Computed values

Ca$_{4}$Sb$_{3}$ [Pbam] / r2SCAN+rVV10 shifted to the HSE06 gap / n(0) 3.24 / electronic part of the relative permittivity (ε$_{el}$) 10.5 / index of refraction at 589 nm 4.31 / birefringence Δn at long wavelengths 0.159 / Δn at 589 nm 0.307 / direct absorption edge (α = 1 μm⁻¹) 1.44 eV
CsCl-type KCl / r2SCAN+rVV10 shifted to the HSE06 gap / n(0) 1.63 / electronic part of the relative permittivity (ε$_{el}$) 2.65 / index of refraction at 589 nm 1.64 / constringence 52 / direct absorption edge (α = 1 μm⁻¹) 6.76 eV / calculated onset–gap separation (E$_{onset}$ − E$_{gap}$) 0.25 eV; vs experimental value: KCl (Fm-3m): electronic permittivity = 2.2; KCl (sylvine, Fm-3m): refractive index = 1.4904 (at 589.3 nm, 298 K)